compound & symmetry & case & method & remark & result & measured \\
\hline
rock-salt MnO & Fm-3m & - & DFT-HSE06 & - & formation energy -1.89 eV atom⁻¹ & formation enthalpy = -385.1 kJ/mol (cubic, 298 K) \\
LiAgBr₂ & P3m1 & - & r2SCAN+rVV10 & - & first-neighbor distance r(Li–Br) 2.51 Å; first-neighbor distance r(Ag–Br) 2.65 Å & - \\
FeCo₂B & Pnma & - & DFT-r2SCAN & - & maximum local magnetic moment 2.79 μB; magnetization 1.70 T; absolute value of the spin polarization at EF 55 % & - \\
film of P6/mmm SrPd₅ (0001) on Fm3̄m Cu (111) & - & - & r2SCAN+rVV10 & - & ideal work of separation 3.45 J/m²; minimum interfacial distance 2.40 Å; ΔΦ (SrPd₅ relative to Cu) 0.188 eV & - \\
Pd₈Sn₂Bi & C2/m & - & DFT-r2SCAN & - & principal EFG component Vzz at the Sn site 10.0 ×10²¹ V/m²; (Vxx − Vyy)/Vzz at the Sn site 0.74; principal EFG component Vzz at the Bi site -25.9 ×10²¹ V/m²; (Vxx − Vyy)/Vzz at the Bi site 0.44; Bi quadrupolar coupling constant CQ (absolute value) 264 MHz; position of the highest-frequency peak in the bismuth NQR spectrum 43.3 MHz & - \\
Heusler LuAu₂In & - & - & DFT-r2SCAN & - & shear elastic modulus 23.2 GPa; modulus of elasticity in tension 65.0 GPa; Poisson's ratio (μ) 0.40; D_calc 14.1 g/cm³; bulk modulus of elasticity 109 GPa; elastic anisotropy index Aᵁ 3.0 & bulk modulus = 112.5 GPa (powder) \\
K₃ScGe₂O₇ & P6₃/mmc & - & DFT-r2SCAN & - & ΔE_hull 0.0 meV/atom; E_coh 4.95 eV atom⁻¹; D_calc 3.38 g/cm³ & - \\
LuVO₃ perovskite & - & - & r2SCAN+U & - & DOS effective mass md* of the conduction band 5.2 m_0; effective density of states for electrons at T = 300 K 2.9e+20 per cm³; spacing of the two lowest conduction bands in the spin channel of the CBM 0.00 eV; spin splitting between the conduction band edges 0.98 eV; hole effective mass 7.4 m_0; valence band DOS mass 9.0 m_0 & - \\
KCeGeSe₄ & P2₁ & - & r2SCAN+rVV10 & - & DOS effective mass md* of the conduction band 5.2 m_0; effective density of states for electrons at T = 300 K 3e+20 per cm³; spacing of the two lowest conduction bands in the spin channel of the CBM 0.00 eV; spin splitting between the conduction band edges 0.18 eV; valence band DOS mass 13 m_0; effective valence band density of states (300 K) 1.1e+21 per cm³ & - \\
YRuO₆Cl & Pc & - & r2SCAN+rVV10 & - & formation energy -1.50 eV atom⁻¹ & - \\
La₄SnGe₃ & Cm & -1% biaxial strain in the (010) plane & DFT-r2SCAN & - & longest center-to-vertex distance in the Sn coordination polyhedron 2.855 Å; strain perpendicular to the (010) plane 0.692 % & - \\
LiTl₂TiCl₆ & R3̄ & (101̄0) surface plane, 4.0 Å film & DFT (LDA) & doubtful: the smearing may have much effect on the result & VBM depth below vacuum 3.90 eV & - \\
calcite-type ScBO3 & R-3c & - & DFT-r2SCAN & - & electronic band gap at 300 K from the r2SCAN meta-GGA 4.02 eV & - \\
FeCoIr₂ & I4̄m2 & - & DFT-r2SCAN & - & Fe spin moment magnitude (with SOC) 3.01 μB; Co spin moment magnitude (with SOC) 1.76 μB; net spin magnetisation including spin-orbit coupling 4.70 μB per formula unit & - \\
RbVN2 & Fd-3m & - & SG4 & doubtful & hole effective mass mh* harmonically averaged over directions 0.259 m_0 & - \\
Ca3SbBO3 & P63/mmc & - & DFT-HSE06 & - & computed min. direct gap 3.22 eV; computed band gap with SOC 2.72 eV; computed minimum direct band gap with spin-orbit coupling 3.06 eV & - \\
YNi₂P₂ & Fddd & - & DFT-PBEsol & - & electronic density of states near the Fermi level (within about 0.2 eV) 0.351 states/eV per atom & - \\
C12H8Cl3NO2S & P-1 & - & r2SCAN+rVV10 & - & DOS effective mass md* of the conduction band 5.3 m_0; effective density of states for electrons at T = 300 K 3.1e+20 per cm³; CB1–CB2 separation 0.00 eV; hole effective mass 8.0 m_0; valence band DOS mass 9.3 m_0; effective valence band density of states (300 K) 7.1e+20 per cm³ & - \\
LuBi₂O₄I & P4/mmm & at 300 K & DFT-r2SCAN & - & frequency at 50% cumulative lattice thermal conductivity for 100 nm grains 73 cm-1; frequency at 90% cumulative lattice thermal conductivity for 100 nm grains 313 cm-1 & - \\
In₄Ga₃AlAs₈ & P4̄m2 & -1.5% uniaxial strain along [110] & MACE-MPA-0 (machine-learned potential) & - & atomic volume 26.6 Å3/atom & - \\
Cs₂Cu₃SnF₁₂ & P2₁/c & - & DFT-r2SCAN & - & K/μ 1.74; longitudinal speed of sound 3.59 km s⁻¹; transverse elastic wave velocity vt 2.04 km s⁻¹; average acoustic velocity 2.27 km s⁻¹; Debye temperature TD 266 K; minimum lattice thermal conductivity 0.66 W/(m·K) & - \\
BaNb₂O₃(PO₄)₂ & R3̄c & - & DFT-r2SCAN & without LO-TO splitting & maximum zone-center phonon frequency (no LO-TO splitting) 1191 cm-1 & - \\
CuCoP2O7 & P1 & - & r2SCAN+U & - & magnetization M 0.00 μB per atom & - \\
CaAl₂As₂O₇ & R32 & p-type conduction & HSE06 + spin-orbit coupling & The holes are so heavy that they may hop rather than move in bands, which the calculation assumes & thermoelectric power at 300 K and a carrier density of 1e+18 cm⁻³ 755 μV K⁻¹; thermoelectric power at 300 K and a carrier density of 1e+19 cm⁻³ 557 μV K⁻¹; thermoelectric power at 300 K and a carrier density of 1e+20 cm⁻³ 361 μV K⁻¹; thermoelectric power at 300 K and a carrier density of 1e+21 cm⁻³ 179 μV K⁻¹ & - \\